First-principles data

- Mn2FeO6 [P3]: r2SCAN+U maximum local moment m_max 3.97 μ_B, spontaneous magnetization 0.00 T, magnetic energy difference ΔE = E_other − E_FM (lowest-energy other order) -36 meV per magnetic atom
- Ca2TaMoO6 [P21/c]: r2SCAN meta-GGA maximum local moment m_max 1.56 μ_B, spontaneous magnetization 0.00 T, magnetic energy difference ΔE = E_other − E_FM (lowest-energy other order) -41 meV per magnetic atom
- ZrCo2Be2 [C2/m]: r2SCAN meta-GGA maximum local moment m_max 1.28 μ_B, spontaneous magnetization 0.00 T, Fermi-level spin polarization magnitude 0.0 %, magnetic energy difference ΔE = E_other − E_FM (lowest-energy other order) -76 meV per magnetic atom
- MgVSiO4 [Imma]: r2SCAN meta-GGA maximum local moment m_max 2.07 μ_B, spontaneous magnetization 0.00 T, magnetic energy difference ΔE = E_other − E_FM (lowest-energy other order) -306 meV per magnetic atom
- Cs2O3(ClO4) [Amm2]: r2SCAN meta-GGA (remark: the magnetic order is undecided) maximum local moment m_max 0.30 μ_B, spontaneous magnetization 0.06 T, magnetic energy difference ΔE = E_other − E_FM (lowest-energy other order) 0.0 meV per magnetic atom
- CoCrBr4 [P21212]: r2SCAN+U+rVV10 maximum local moment m_max 3.56 μ_B, spontaneous magnetization 0.00 T, magnetic energy difference ΔE = E_other − E_FM (lowest-energy other order) -32 meV per magnetic atom
- dibarium ferrite (Ba2Fe2O5) [I4/mmm]: r2SCAN+rVV10 maximum local moment m_max 3.68 μ_B, spontaneous magnetization 0.89 T [measured: BaFeO2.5 (monoclinic vacancy-ordered perovskite, P21/c): ordered moment 4.2 μB (for Fe, 300 K, neutron powder diffraction)]
- SrCuFe2O5 [Cmcm]: r2SCAN+U maximum local moment m_max 3.86 μ_B, spontaneous magnetization 0.00 T, magnetic energy difference ΔE = E_other − E_FM (lowest-energy other order) -93 meV per magnetic atom
- Mn4FeCr3F20 [P-1]: r2SCAN+U maximum local moment m_max 4.16 μ_B
- ordered MnSe0.5S0.5 [I-42d]: HSE06 hybrid DFT maximum local moment m_max 4.31 μ_B, spontaneous magnetization 0.00 T, magnetic energy difference ΔE = E_other − E_FM (lowest-energy other order) -102 meV per magnetic atom
- Sr2Co2O5 [Pbam]: r2SCAN+U maximum local moment m_max 2.76 μ_B, spontaneous magnetization 0.00 T [measured: SrCoO2.5 (Ima2): ordered moment 3.12 μB (for Co, give or take 0.13, the larger of two, on the octahedral site, at 10 K, by neutron diffraction, on a powder)]
- KAgF3 [Pnma]: r2SCAN meta-GGA maximum local moment m_max 0.46 μ_B, spontaneous magnetization 0.00 T, magnetic energy difference ΔE = E_other − E_FM (lowest-energy other order) -31 meV per magnetic atom [measured: ordered moment 0.47 μB (for Ag, give or take 0.15, at 2 K, by neutron diffraction, on a powder)]
- Ba2ScReO6 [Fm-3m]: r2SCAN meta-GGA maximum local moment m_max 0.86 μ_B, spontaneous magnetization 0.00 T, Fermi-level spin polarization magnitude 0.0 %, magnetic energy difference ΔE = E_other − E_FM (lowest-energy other order) -14.8 meV per magnetic atom [measured: ordered moment 0.52 μB (powder, for Re, 6 K, elastic neutron scattering)]
- LiMn3O6 [P2/m]: r2SCAN+U maximum local moment m_max 3.32 μ_B, spontaneous magnetization 0.96 T, magnetic energy difference ΔE = E_other − E_FM (lowest-energy other order) 1.6 meV per magnetic atom
- V3Fe3B2C [P-62m]: GGA-PBE maximum local moment m_max 0.93 μ_B, spontaneous magnetization 0.11 T, Fermi-level spin polarization magnitude 15 %, magnetic energy difference ΔE = E_other − E_FM (lowest-energy other order) -19 meV per magnetic atom
- LiCoNbO4 [P4122]: r2SCAN+U maximum local moment m_max 2.59 μ_B, spontaneous magnetization 0.00 T, magnetic energy difference ΔE = E_other − E_FM (lowest-energy other order) -1 meV per magnetic atom
- LiNiCl3 [R3c]: r2SCAN meta-GGA maximum local moment m_max 1.57 μ_B, spontaneous magnetization 0.00 T, magnetic energy difference ΔE = E_other − E_FM (lowest-energy other order) -69 meV per magnetic atom
- KGeRuO5 [C2/c]: r2SCAN meta-GGA maximum local moment m_max 1.31 μ_B, spontaneous magnetization 0.00 T, magnetic energy difference ΔE = E_other − E_FM (lowest-energy other order) -202.9 meV per magnetic atom
- Re3Co [P63/mmc]: r2SCAN meta-GGA maximum local moment m_max 0.83 μ_B, spontaneous magnetization 0.15 T, Fermi-level spin polarization magnitude 42 %, magnetic energy difference ΔE = E_other − E_FM (lowest-energy other order) 10.4 meV per magnetic atom
- BaMn2Si2 [I4/mmm]: r2SCAN meta-GGA maximum local moment m_max 3.83 μ_B, spontaneous magnetization 0.00 T, Fermi-level spin polarization magnitude 0.0 %, magnetic energy difference ΔE = E_other − E_FM (lowest-energy other order) -155.2 meV per magnetic atom
- Na3Mn2Sn2 [P6/mmm]: r2SCAN meta-GGA maximum local moment m_max 4.34 μ_B, spontaneous magnetization 0.38 T, Fermi-level spin polarization magnitude 98 %, magnetic energy difference ΔE = E_other − E_FM (lowest-energy other order) 5 meV per magnetic atom
- Li2AlCrO4 [R-3m]: r2SCAN+U maximum local moment m_max 2.38 μ_B, spontaneous magnetization 0.00 T, magnetic energy difference ΔE = E_other − E_FM (lowest-energy other order) -81 meV per magnetic atom
- Tm3Y2Pd2Tl [I-42m]: r2SCAN meta-GGA (remark: 4f moments left out) maximum local moment m_max 0.06 μ_B, spontaneous magnetization 0.04 T, Fermi-level spin polarization magnitude 0.0 %
- CoVO3 [P-1]: r2SCAN+U maximum local moment m_max 2.53 μ_B, spontaneous magnetization 0.00 T, magnetic energy difference ΔE = E_other − E_FM (lowest-energy other order) -24 meV per magnetic atom